When K2Pd2NpS4 (No. 12) is calculated with r2SCAN, the largest sphere-integrated spin magnetic moment is 3.02 Bohr magnetons. When FeAsO4 (No. 74) is calculated with r²SCAN+U, the largest sphere-integrated spin magnetic moment is 4.04 Bohr magnetons and the min E(other magnetic orders) − min E(altermagnetic orders) is -12 meV per magnetic atom. Experiment gives FeAsO4 (P21/c) an ordered moment of 4.01 μB (for Fe, 4.2 K, time-of-flight neutron powder diffraction). When 1T-VCl2 is calculated with r²SCAN+U+rVV10, the largest sphere-integrated spin magnetic moment is 2.47 Bohr magnetons. We ran r²SCAN+U on Mg2FeTaO6 (No. 11) and found that its largest sphere-integrated spin magnetic moment is 4.01 Bohr magnetons and its min E(other magnetic orders) − min E(altermagnetic orders) is -9.4 meV per magnetic atom.